Computed values

crystal; space group; system; method; remark; result; lab value
cesium sodium bismuth chloride (Cs2NaBiCl6); No. 148; -; r2SCAN+rVV10; -; "Na NQCC (absolute value) 0.076 MHz; highest Na NQR frequency 0.038 MHz; zz component of the Bi electric-field-gradient tensor in its principal axis system 0.26 ×10²¹ V/m²; η of the EFG at Bi 0.00; Bi NQCC (absolute value) 2.62 MHz; highest Bi NQR frequency 0.437 MHz"; -
Br6Cr2Tl; No. 162; -; r2SCAN+U+rVV10; -; Fermi-level DOS including spin-orbit effects 0.36 per eV per atom; -
CuGeZr; No. 62; -; DFT-r2SCAN; -; "temperature coefficient of resistivity at room temperature 0.36 % per K; electrical resistivity at 77 K 5.1 μΩ cm; 8 nm wire resistivity at room temperature along the best of three axes 37 μΩ cm; electronic mean free path λ at room temperature weighted by contribution to the current 6.0 nm; τ_Drude (300 K) 14 fs; κ_el at room temperature from the Wiedemann–Franz relation 21 W/m-K"; -
In4SSe2Te; No. 8; -; DFT (LDA); -; E_f -0.47 eV/atom; -
Ba2Eu2BiSbO; I4mm; -; DFT-HSE06; -; computed E_gap 0.30 eV; -
boron monoxide (BO); No. 58; -; DFT-r2SCAN; -; volume per atom 11.0 Å3/atom; -
CrGe6Pt5; No. 11; -; DFT-r2SCAN; -; "G-modulus 61 GPa; E 159 GPa"; -
BaAgAuSe2; Cmme; -; r2SCAN with spin–orbit coupling; The undoped crystal's own electrons and holes change the coefficient by 10 μV/K or more up to 10¹⁸ per cm³ at 900 K, and the second set's often at heavier doping and lower temperature too. Those values hang on the gap, and on giving electrons and holes the same relaxation time. r2SCAN usually makes a gap too narrow. HSE06 gives these bands a gap of 1.26 eV; "intrinsic S at 600 K -58 μV/K; intrinsic S at 900 K -65 μV/K"; -
HgCd4Te5; R3m; -; r2SCAN+rVV10; -; "Pugh's ratio B/G 3.17; longitudinal sound velocity v_L 3.14 km/s; transverse elastic wave velocity v_t 1.48 km/s; Debye sound velocity v_D 1.66 km/s; Debye temperature (Θ_D) 152 K; minimum lattice contribution to the thermal conductivity 0.32 W/m-K"; -
Ba2Sr3InAl5; P-6m2; -; DFT-r2SCAN; -; "imaginary part of the dielectric constant due to interband transitions at 3 eV 11; imaginary part of the dielectric constant due to interband transitions at 5 eV 4.4"; -
CdTe (110)/AgInTe2 (110) heterostructure; -; -; r2SCAN+rVV10 with HSE06 band edges; -; "valence band lineup (film measured from the substrate) -0.253 eV; conduction band lineup (film measured from the substrate) 0.241 eV"; -
Ag2CdTe4V; No. 121; -; DFT-PBEsol; -; volume per atom 30.5 Å3/atom; -
MgHgTe2; R3m; -; r2SCAN+rVV10; -; "single-axis rms displacement u_rms (Mg, 0 K) 0.065 angstrom; single-axis rms displacement u_rms (Hg, 0 K) 0.049 angstrom; single-axis rms displacement u_rms (Te, 0 K) 0.044 angstrom"; -
As4Hf3Rh4Ti; No. 215; -; DFT-r2SCAN; -; lowest optical phonon frequency at Γ (imaginary shown as negative) 113.7 1/cm; -
SrF2 (110)/Bi2O2Se (103) heterostructure, coincidence cell 2; -; -; r2SCAN+rVV10 with HSE06 band edges; -; "valence band lineup (film measured from the substrate) -4.24 eV; conduction band lineup (film measured from the substrate) 3.89 eV"; -
At2PbY2; No. 166; -; r2SCAN+rVV10 shifted to the HSE06 gap; -; "long-wavelength index of refraction 3.42; electronic contribution to the dielectric constant 11.7; RI at 589 nm 2.57; optical anisotropy Δn in the long-wavelength limit 0.649; optical anisotropy Δn (589 nm) 1.689; direct absorption edge (α = 1 μm⁻¹) 1.02 eV"; -
Pd2W; No. 71; -; DFT-r2SCAN; -; "bare intraband plasma frequency ħω_p 5.56 eV; lowest principal unscreened plasma frequency 3.93 eV; solar absorptivity of the opaque material 39 %; luminous transmittance T_lum for a 10 nm thin film 16 %; average interband ε₂ between 800 and 2500 nm 34"; -
NaBi2OS2Cl; P4/nmm; -; DFT-HSE06; -; computed direct band gap 1.35 eV; -
hexagonal NbN (10-10) grown on cubic GaN (100); -; -; r2SCAN+rVV10; -; "shortest distance across the interface 1.98 angstrom; interface dipole potential step ΔV 0.832 eV"; -
KLaSe4; No. 125; -; r2SCAN+rVV10; -; "E_above_hull 5 meV atom⁻¹; atomization energy per atom 4.08 eV/atom; theoretical density 4.81 g/cm^3"; -
AlHfPt; No. 189; -; PBEsol with spin–orbit coupling; -; "superconducting Tc (mu* = 0.10) 2.7 K; superconducting Tc (mu* = 0.16) 1.3 K"; -
LaMgNi2Ge2; P-3m1; -; DFT-r2SCAN; -; "G-modulus 54.7 GPa; E 139 GPa; Poisson ratio (ν) 0.27; theoretical density 6.68 g/cm^3; bulk modulus B 101 GPa; Ranganathan–Ostoja-Starzewski anisotropy index 0.92"; -
magnesium oxide (MgO); -; vanadium hopping between interstitial positions, q=+2, unpaired electrons: 3; DFT-r2SCAN; In r2SCAN a form with the displaced host atom further from the guest, or the host further rearranged, lies up to 0.2 eV below the lowest compact form; energy barrier for three-dimensional migration 1.33 eV; -
Cu2F6K; No. 46; (110) facet; r2SCAN+rVV10; -; surface energy per unit area 0.48 J/m^2; -
Cu3Au (111) in contact with LaAlO3 (10−14); -; -; r2SCAN+rVV10 with HSE06 band edges; -; Schottky barrier to the conduction band 1.77 eV; -
tetragonal YNbO4; I41/a; -; SevenNet-l3i5 (machine-learned potential); -; volume per atom 12.9 Å3/atom; YNbO4 (C2/c): volume 12.36 Å³/atom (diffraction)
laurionite-type lead hydroxyiodide; -; C substituting for O (CO), in equilibrium with the phases into which the crystal would decompose; r2SCAN with HSE06 band edges; -; defect formation enthalpy with the Fermi energy at midgap 5.21 eV; -
As2Br2MoW; No. 156; -; rev-vdW-DF2; -; E_f -0.19 eV/atom; -
AgAu3Ca2Ge4; No. 115; -; DFT-r2SCAN; -; "average Bader volume of Ca 14.6 Å3; average Bader volume of Ag 20.1 Å3; average Bader volume of Au 26.0 Å3; average Bader volume of Ge 19.6 Å3"; -
K4CdBr6; R-3c; electrons; r2SCAN with spin–orbit coupling; -; "thermoelectric power at 600 K and a carrier density of 1e+18 cm⁻³ -486 μV/K; thermoelectric power at 600 K and a carrier density of 1e+19 cm⁻³ -291 μV/K; thermoelectric power at 600 K and a carrier density of 1e+20 cm⁻³ -119 μV/K"; -
Ag2CdS2Se2Sn; No. 42; -; r2SCAN with spin–orbit coupling; The undoped crystal's own electrons and holes change the coefficient by 10 μV/K or more up to 10¹⁹ per cm³ at 600 K and up to 10²⁰ at 900 K, and the second set's often at heavier doping and lower temperature too. Those values, of which some even have their sign reversed, hang on the gap, and on giving electrons and holes the same relaxation time. r2SCAN usually makes a gap too narrow. HSE06 gives these bands a gap of 0.91 eV; "undoped electrical conductivity over relaxation time along the a axis at room temperature 0.0028 ×10¹⁸ per Ω m s; undoped electrical conductivity over relaxation time along the a axis at 600 K 0.19 ×10¹⁸ per Ω m s; undoped electrical conductivity over relaxation time along the a axis at 900 K 0.97 ×10¹⁸ per Ω m s; undoped conductivity σ along lattice vector b divided by scattering time τ at room temperature 0.0019 ×10¹⁸ per Ω m s; undoped conductivity σ along lattice vector b divided by scattering time τ at 600 K 0.15 ×10¹⁸ per Ω m s; undoped conductivity σ along lattice vector b divided by scattering time τ at 900 K 0.78 ×10¹⁸ per Ω m s"; -
CsSe2Sm; No. 166; -; r2SCAN+rVV10; 4f levels left out; "E_above_hull 0.0 meV atom⁻¹; theoretical density 5.52 g/cm^3"; -